When intermetallic Mg2Cd (Fm-3m) is calculated with r²SCAN, the volume is 25.1 Å³/atom.
We ran PBE+D3 on Cu (under uniaxial strain of +3% in the [111] direction) and found that its volume is 11.5 Å³/atom. Experiment gives unstrained Cu (Fm-3m) a volume of 11.81 Å³/atom (diffraction).
When CsCo2Se2 (I4/mmm) is calculated with PBEsol, the volume is 20.9 Å³/atom.
When PdSeS (P212121) is calculated with HSE06+D3, the volume is 19.6 Å³/atom.
We ran r²SCAN+D3(BJ) on intermetallic Sn2CuIn (P-6m2) and found that its volume is 22.9 Å³/atom.
When Sr3Al2O5Te (P2_13) is calculated with r²SCAN, the volume is 19.3 Å³/atom.
When Nb5GaSb2 (I4/mcm) is calculated with r²SCAN, the volume is 18.3 Å³/atom.
We ran LDA on CsCl-type MgTl and found that its volume is 22.8 Å³/atom. Experiment gives it a volume of 23.88 Å³/atom (diffraction).
When CsCl-type PdCu (+2.4% isotropic strain within the (001) plane) is calculated with PBE, the volume is 13.8 Å³/atom. Measurements on unstrained PdCu (Pm-3m) find a volume of 13.34 Å³/atom (diffraction).
When the sodium calcium dysprosium chloride Na17CaDy7Cl40 (P1) is calculated with r²SCAN+rVV10, the volume is 26.4 Å³/atom.
When NaSbN2 (R-3m) is calculated with MACE-MPA-0 (machine-learned potential), the volume is 12.9 Å³/atom.
When intermetallic Pa2Ti (P-3m1) is calculated with optB86b-vdW, the volume is 22.3 Å³/atom.
We ran PET-OMat-S (machine-learned potential) on 3R-CaSi2 (R-3m) (under uniaxial strain of -1.2% in the [11-20] direction) and found that its volume is 22.5 Å³/atom. Experiment gives unstrained CaSi2 (P-3m1) a volume of 22.25 Å³/atom (diffraction).
We ran r²SCAN on the calcium cadmium nitride CaCdN (P4/nmm) and found that its volume is 17.6 Å³/atom.
When Pd is calculated with PBEsol, the volume is 14.6 Å³/atom. Experimentally, it has a volume of 14.75 Å³/atom (diffraction).
When ordered Ba0.5Sr1.5NCl (R3m) is calculated with r²SCAN+rVV10, the volume is 23.7 Å³/atom.